Calculations on Hf2MoAg intermetallic (space group P4/mmm) with vdW-DF3-opt1 yield a mean density of states in a window of roughly ±0.2 eV centred on E_F of 0.798 states/eV per atom and a mean Fermi velocity ⟨v_F⟩ of 4.087 10⁵ m/s.
With HSE, we obtain for the (110) facet of Ca2Zr3O8 (calcium zirconium oxide) (space group C2/m) (O-terminated, with O and Ca beneath, from the bulk band edges) a surface ionisation energy of 7.3 eV.
Calculations on Cu12Zn3Ge (space group P4/mmm) with r²SCAN yield a Cu 3d orbital occupancy per atom of 9.8, an occupied Cu 3d band center relative to the Fermi level of -3.29 eV, a Zn 3d orbital occupancy per atom of 10, an occupied Zn 3d band center relative to the Fermi level of -7.74 eV, a Ge 4s orbital occupancy per atom of 1.6 and an occupied Ge 4s band center relative to the Fermi level of -9.12 eV.
Calculations on SrRh6As4 (space group P-6m2) with r²SCAN yield an average QTAIM atomic volume of Sr of 15.9 Å^3, an average QTAIM atomic volume of Rh of 16.1 Å^3 and an average QTAIM atomic volume of As of 15.5 Å^3.
Calculations on CdPb4SeTe4 (space group Imm2) with HSE yield a mean atomic volume of 33 A^3/atom.
Calculations on SrTiSi2O7 (space group Cmcm) (at a temperature of 600 K) with r²SCAN yield a phonon frequency below which 50% of the heat is carried for a grain size of 100 nm of 139 cm⁻¹ and a phonon frequency below which 90% of the heat is carried for a grain size of 100 nm of 518 cm⁻¹.
With r2SCAN+rVV10 with HSE06 band edges, we obtain for a Te_As center in As2TeSe2 (space group C2/m) (crystallographic site 4i, (x, y, z) = (0.12, 0, 0.43)) (remark: The perfect crystal gains by a distortion that a defect or a carrier set off in another calculation, so it is probably unstable at 0 K, and these numbers are for the undistorted form) a ZPL (e⁻ capture at q = 0) of 0.55 eV, a relaxation energy for electron capture in charge state 0 of 0.48 eV, an average phonon energy ⟨ħω⟩ for electron trapping at a defect of charge 0 of 14 meV, a lower bound on the Huang–Rhys factor S for electron capture in charge state 0 of 34.1 and a configuration-coordinate crossing-point barrier for electron capture by the 0 charge state of 0.00 eV.
With r²SCAN, we obtain for Mg2Ti4CN (space group P-3m1) an unscreened Drude ħω_p of 3.42 eV, a minimum principal-axis bare plasma energy ħω_p,min of 2.15 eV, a lowest plasmon frequency of 14.59 eV, a −ε_1/ε_2 at 633 nm of 0.04, an α_s (opaque sample) of 48 % and a visible light transmittance of a 10 nm film of 34 %.
Calculations on holes in LiSbF4 (space group P213) with HSE06+SOC (remark: The holes are so heavy that they may hop rather than move in bands, which the calculation assumes) yield a maximum PF/τ at 300 K of 12 ×10¹⁰ W/(m K² s), a maximum PF/τ at 600 K of 11 ×10¹⁰ W/(m K² s) and a maximum PF/τ at 900 K of 11 ×10¹⁰ W/(m K² s).
With r²SCAN, we obtain for Sr2Ca2Au intermetallic (space group C2/m) a theoretical fundamental gap including spin–orbit effects of 0.00 eV.
With r2SCAN+rVV10, we obtain for Cs2Pb2Te2Se (space group C2/m) an n-type DOS effective mass of 1.4 m_0, an effective density of states in the conduction band at 300 K of 4e+19 cm^-3, a splitting between the lowest and second-lowest conduction bands of 0.70 eV, a m_h* of 0.68 m_0, a hole DOS effective mass of 1.4 m_0 and an effective density of states in the valence band at 300 K of 4.2e+19 cm^-3.
Calculations on VSn2PtS8 (vanadium tin platinum sulfide) (space group P-3m1) (opposite spins on successive (10-10) layers) with r2SCAN+rVV10 yield a magnetic moment per atom of 0.0 μ_B/atom.
With r2SCAN+U, we obtain for BeCrO4 (beryllium chromium oxide) (space group I-4) a heat of formation of -2.0 eV atom⁻¹.
Calculations on Y3TeO7 (space group Cmcm) with r²SCAN yield an Y 4d contribution to N(E_F) in states per eV per Y atom of 0.037, a Te 5s contribution to N(E_F) in states per eV per Te atom of 0.47, a Te 5p contribution to N(E_F) in states per eV per Te atom of 0.033 and an O 2p contribution to N(E_F) in states per eV per O atom of 0.13.
Calculations on BiMg2O2(PO4) (space group Cmcm) with r²SCAN yield a G-modulus of 49.5 GPa, an E of 127 GPa, a Poisson's ratio (μ) of 0.28, a density of 5.19 g cm⁻³, a bulk modulus (K) of 93.4 GPa and a universal elastic anisotropy index of 1.0.
With r2SCAN+rVV10, we obtain for Rb3AsS3 (space group P213) an absolute value of the nuclear quadrupole coupling constant of sulfur of 28.9 MHz and a maximum sulfur nuclear quadrupole resonance (NQR) frequency of 14.5 MHz.
Calculations on Y3Ni4Zn4 (space group Immm) with r²SCAN yield an electronic density of states at the Fermi level N(E_F) of 0.50 per eV per atom.
Calculations on Ti8O5N3F8 (space group Pmmm) with r²SCAN yield a second-highest principal plasma energy divided by the highest of 0.70, a solar absorptance α_s (flat surface) of 60 %, a −ε_1/ε_2 at 555 nm of 0.00, a reflectance R at λ = 555 nm of 13 % and a reflectance difference between polarizations at 555 nm of 16 points.
With r²SCAN, we obtain for In2VO4(AsO4) (space group Pmc21) a heat of formation of -1.9 eV atom⁻¹.
With r²SCAN, we obtain for LiBi3O4At2 (space group Amm2) a Bi 6s orbital occupancy per atom of 1.8, a centre of gravity of the occupied Bi 6s states with respect to the top of the valence band of -9.67 eV, a Bi 6p orbital occupancy per atom of 1.5, a centre of gravity of the occupied Bi 6p states with respect to the top of the valence band of -4.38 eV, an O 2p orbital occupancy per atom of 5.0 and a centre of gravity of the occupied O 2p states with respect to the top of the valence band of -3.67 eV.
Calculations on Ag5InGa2 intermetallic (space group Immm) with r²SCAN yield a spectral width of the hyperbolic regime of 0.00 eV and a mean interband ε″ (800–2500 nm) of 56.
Calculations on NiAs-type SnCu (space group P63/mmc) with TM yield a mean atomic volume of 18 A^3/atom. As measured, it has a volume of 19.33 Å³/atom (diffraction).
With r²SCAN, we obtain for LiEuP4O12 (space group C2/c) a site-projected magnetic moment of Eu of 5.93 μ_B.
With r2SCAN with HSE06 band edges, we obtain for an O_i center in Y3ScO6 (yttrium scandium oxide) (space group Cmc21) an emission linewidth at 300 K for electron capture by the -1 charge state of 0.80 eV.